- CSi3 [Cmcm]: DFT (r2SCAN) V/N 15 Å^3/atom
- Ag3Al6Au5 [Amm2], at 10 GPa: EAM (force field) V/N 16 Å^3/atom
- AgGaSSe [I-42d], random solid solution: DFT (r2SCAN) V/N 23 Å^3/atom
- Ga3BP4 [I-42m], I-42m order: PET-OMAD-S (machine-learned potential) V/N 18 Å^3/atom
- Pt [R-3m], -1% biaxial strain in the (0001) plane: hybrid DFT (HSE06) V/N 15 Å^3/atom [expt.: unstrained Pt (Fm-3m): volume = 15.08 Å³/atom (diffraction)]
- AsCuLaO [P4/nmm]: hybrid DFT (HSE06) V/N 18 Å^3/atom
- zircon-type HoO4P: r2SCAN, at 300 K with vibrations V/N 12 Å^3/atom [expt.: volume = 11.86 Å³/atom (diffraction)]
- CaCu3O4 [Cmmm], -1% uniaxial strain along [010]: MACE-MPA-0 (machine-learned potential) V/N 12 Å^3/atom